Simulation summary

Within r2SCAN, Ca2YCu (P4mm) is found to have a plasma frequency of 2.94 eV, a rms Fermi velocity of 4.00 ×10⁵ m/s, a resistivity times mean free path of 24.9 ×10⁻¹⁶ Ω m², a lowest plasma frequency of 2.84 eV, a highest plasma frequency of 3.13 eV and a resistivity times mean free path along best axis of 22.2 ×10⁻¹⁶ Ω m². Within r2SCAN, tetragonal Nb5Ge2As (I4/mcm) is found to have a shear modulus of 106 GPa, a Young's modulus of 268 GPa, a Poisson ratio of 0.27, a density of 8.50 g/cm³, a hydrostatic bulk modulus of 194 GPa and a universal anisotropy index of 0.06. Within r2SCAN, monoclinic Ba2PdCu2 (C2/m) is found to have a mean Bader charge (Ba) of 1.15 e, a mean Bader charge (Pd) of -1.04 e and a mean Bader charge (Cu) of -0.63 e. tetragonal Zr2GeAsSeS (P-4m2) was studied in LDA, where its bulk modulus equals 128 GPa. monoclinic Co(SCN)2 (cobaltous thiocyanate) (C2/m) was studied in r2SCAN+rVV10, where its largest spin moment within a sphere equals 2.38 μB. In the lab, it shows an ordered moment of 3.018 μB (for Co, 1.5 K, powder neutron diffraction). F-43m CdS(110) on Fm-3m KH(110), fit 3 was studied in r2SCAN+rVV10, where its work of separation equals 1.17 J/m², its shortest distance across equals 1.85 Å and its interface dipole equals 3.31 eV. Within r2SCAN+rVV10, orthorhombic BaCaCdSb2 (Cmc21) is found to have an electron mass (along a) of 0.13 m_e, an electron mass (along c) of 0.78 m_e and an electron mass (along b) of 1.0 m_e. Within r2SCAN, hexagonal ordered Ba0.5Ca0.5Pt4B (P6/mmm) is found to have a nearest neighbours (Pt–B) of 2.17 Å, a nearest neighbours (Pt–Pt) of 2.78 Å, a nearest neighbours (Ca–Pt) of 3.14 Å and a nearest neighbours (Ba–Pt) of 3.21 Å. triclinic Cu3(TeO3)Cl3 (P-1) was studied in r2SCAN, where its formation energy equals -0.84 eV per atom. Within r2SCAN, tetragonal ordered SnAs0.75P0.25 (P4/mmm) is found to have a plasma frequency of 8.57 eV, a rms Fermi velocity of 14.3 ×10⁵ m/s, a resistivity times mean free path of 9.78 ×10⁻¹⁶ Ω m², a lowest plasma frequency of 8.56 eV, a highest plasma frequency of 8.57 eV and a resistivity times mean free path along best axis of 9.70 ×10⁻¹⁶ Ω m². Within r2SCAN, monoclinic Y6PtSe2S3 (C2/m) is found to have a states at the Fermi level of 0.46 per eV per atom. β-Ge3N4 (P63/m) was studied in r2SCAN, where its mean Bader charge (Ge) equals 2.20 e and its mean Bader charge (N) equals -1.65 e.